Compound  Symmetry  Method  Remark  Result  experimental value
calcium thiosilicate(201) surface  Pnma  r2SCAN meta-GGA  -  surface energy 0.58 J/m2  -
VCeSb3  Pbcm  r²SCAN+rVV10  -  net magnetic moment 0.09 μB/atom  saturation moment per atom 0.36 μB
K2Cu(SeO4)2  P-1  r²SCAN+U  -  site moments (Cu) 0.71 μB  -
CaAl9ZrO15(BO3)  P63/m  r2SCAN meta-GGA  -  shear modulus 130 GPa; Young's modulus 326 GPa  -
CaSnS2  P21/m  HSE06 hybrid DFT  -  calculated band gap 0.84 eV  -
Y4Zr2Sn3N3  C2/c  r2SCAN meta-GGA  -  plasma frequency 2.33 eV; rms Fermi velocity 3.61 ×10⁵ m/s; resistivity times mean free path 36.6 ×10⁻¹⁶ Ω m²; lowest plasma frequency 1.58 eV; highest plasma frequency 2.74 eV; resistivity times mean free path along best axis 29.3 ×10⁻¹⁶ Ω m²  -
Y6BiP2Se3  C2/m  r²SCAN+rVV10  -  plasma frequency 3.09 eV; rms Fermi velocity 5.38 ×10⁵ m/s; resistivity times mean free path 29.7 ×10⁻¹⁶ Ω m²; lowest plasma frequency 2.39 eV; highest plasma frequency 3.58 eV; resistivity times mean free path along best axis 22.9 ×10⁻¹⁶ Ω m²  -
ordered SrGa1.5Al0.5  P-6m2  HISS  doubtful  density of states within about 0.2 eV of the Fermi level 0.384 states/eV per atom  -